[r²SCAN] C40 TaSi2 (space group P6422), (10-10) surface, ending in half a plane of Ta over 2 Si: electron work function = 4.02 eV [lab value: TaSi2 (P6222): work function = 4.71 eV (298 K)]
[r²SCAN] Bi1 Sb2 Sc4 Se1 (space group P2/m): Sc 3d projected DOS at the Fermi level (states/eV per Sc atom) = 0.50, Bi 6s projected DOS at the Fermi level (states/eV per Bi atom) = 0.002, Bi 6p projected DOS at the Fermi level (states/eV per Bi atom) = 0.074, Sb 5s projected DOS at the Fermi level (states/eV per Sb atom) = 0.002, Sb 5p projected DOS at the Fermi level (states/eV per Sb atom) = 0.064, Se 4p projected DOS at the Fermi level (states/eV per Se atom) = 0.043
[r²SCAN] La2 Ni1 Rh3 Si4 (space group P-4m2): B0 = 143 GPa
[r²SCAN] O6 Rb1 S1 V1 (space group P212121): electron effective mass mn* (density of states) = 8.5 mₑ, effective conduction band density of states (300 K) = 6.2e+20 cm⁻³, splitting between the lowest and second-lowest conduction bands = 0.00 eV, hole effective mass mh* = 33 mₑ, DOS effective mass m*_DOS (holes) = 18 mₑ, hole effective density of states (Nv) at room temperature = 1.9e+21 cm⁻³
[r²SCAN] Mn3 Si1 (space group I4/mmm): shortest Mn–Mn bond length = 2.55 Å, minimum Mn–Si interatomic distance = 2.55 Å
[r²SCAN] O1 Ti6 (space group P-31m): volume = 15.2 Å3/atom [lab value: volume = 15.43 Å³/atom (diffraction)]
[HSE06+D3] F (space group Cmce), at 4 GPa: longest F–X distance (X = first-shell neighbor) = 1.387 Å, relative volume variation = -23.87 %
[r²SCAN] Eu2 Mg1 O7 Si2 (space group P-421m): width of the fully spin-polarized energy window below the VBM = 4.96 eV, spin splitting between the conduction band edges = 0.29 eV